Computed values

rev-vdW-DF2 run on NiPt3O8 (space group P-3m1) finished: volume = 11 Å³/atom
r2SCAN+D3(BJ) run on 2Ha-TaSe2, +2.4% uniaxial strain along [1-100] finished: lattice constant c = 12.95 Å, density = 8.311 g/cm³, mean distance to the nearest neighbour = 2.591 Å, shortest distance from Se to its first shell of neighbours = 2.591 Å, longest distance from Se to its first shell of neighbours = 2.614 Å, mean transverse strain = -0.482 %; vs experiment: unstrained TaSe2 (2H, P63/mmc): density 8.669 g/cm³; unstrained TaSe2 (P63/mmc): a = 3.437, c = 12.8 Å (powder XRD)
r²SCAN run on Mo12Al3Si (space group Pmmm) finished: formation energy = -0.3 eV/atom
r2SCAN (on a learned potential's structures, which DFT didn't relax again where its forces were small, with any size correction from that potential's own relaxations) run on HfZrO4 (space group P21/c) finished: migration barrier for interstitial Cu along the easiest path = 0.227 eV
r2SCAN+rVV10 run on PdPtTe3 (space group R-3m) (remark: metallic, and in good metals electrons carry most of the heat) finished: bulk over shear modulus = 1.88, longitudinal sound speed = 3.39 km/s, transverse sound speed = 1.89 km/s, mean sound speed = 2.11 km/s, Debye temperature = 218 K, minimum lattice thermal conductivity = 0.48 W/(m K)
LDA run on GeIBr (space group Pmn21) finished: lowest optical phonon at the zone centre (negative if imaginary) = 32.62 cm⁻¹
r2SCAN+rVV10 run on Hf2BCl2 (space group R-3m) finished: field gradient Vzz (Hf) = 4.32 ×10²¹ V/m², field gradient's asymmetry (Hf) = 0.00, quadrupole coupling size (Hf) = 352 MHz, highest NQR line (Hf) = 75.4 MHz, field gradient Vzz (B) = 0.08 ×10²¹ V/m², field gradient's asymmetry (B) = 0.00
r2SCAN shifted to the HSE06 gap run on K3LiPb3O8 (space group R-3m) finished: refractive index at 589 nm (across c) = 2.12, refractive index at 589 nm (along c) = 1.97